| Compound | Space group | System | experiment | Method | Result |
|---|---|---|---|---|---|
| monoclinic K3PaSn2S6 | C2/m | Sn_Pa center, optimal growth conditions for forming the defect | - | r²SCAN+rVV10 with HSE06 band edges | defect formation energy at the valence band maximum (q = +1) 2.11 eV; defect formation energy at the valence band maximum (q = 0) 1.60 eV; defect formation energy at the valence band maximum (q = -1) 1.62 eV |
| AgAlSiO4 | I-4 | - | - | r2SCAN | CBM effective mass 0.47 m_0 |
| La2Ti2O7 | P21 | - | a = 7.81, b = 5.55, c = 13.02 Å (X-ray diffraction, on the paper's own axes) | BEEF-vdW | cell length a 7.806 Å; lattice parameter b 5.660 Å; lattice parameter c 13.278 Å; angle β between lattice vectors a and c 98.50 deg |
| rhombohedral BaZr(BO3)2 | R-3 | - | - | r2SCAN | E_f -3.18 eV/atom |
| cubic USb | Fm-3m | Sb_i^× center, 32-atom host supercell | - | optPBE-vdW | DOS near E_F (about ±0.4 eV) 2.636 states/eV per atom; electron spin polarization in an energy window around E_F 81.37 %; net spin magnetic moment per cell 41.44 μB; maximum spin magnetic moment on a single atom 2.400 μB |
| monolayer MoS2 on Ag(100) | - | - | - | r²SCAN+rVV10 | energy per unit area to separate the interface into unrelaxed slabs 0.772 J/m^2; interlayer distance 2.60 Å; work function Φ of the contact 4.36 eV |
| corundum-type Rh2O3 | - | - | - | r2SCAN | first-neighbor distance r(Rh–O) 2.03 Å |
| monoclinic CuCdGe2O6 | C2/c | - | - | r²SCAN+U | J_s 0.091 T |
| BaZnMo2O8 | P-3m1 | - | - | r2SCAN | K_0 64 GPa |
| monoclinic Y2O3 | - | Mg_Y center, most favourable growth environment for this defect, position 4i, (x, y, z) = (0.47, 0, 0.19) | - | r²SCAN with HSE06 band edges | ΔH_f (E_F = E_VBM + E_g/2) 0.05 eV |
| hexagonal V4ZnC3 | P6_3/mmc | - | - | r2SCAN | σ_abs/V for a small spherical nanoparticle in water at λ = 400–700 nm 13 μm²/μm³; σ_abs/V for a small spherical nanoparticle in water at λ = 700–1350 nm 2.9 μm²/μm³ |
| trigonal CsPbGaCl6 | P312 | - | - | PBEsol | lowest optical phonon frequency at Γ (imaginary shown as negative) -29.00 cm^-1; mean electronic dielectric constant ε_∞ 2.971; long-wavelength index of refraction (isotropic average) 1.724; optical birefringence (extraordinary minus ordinary) -0.184 |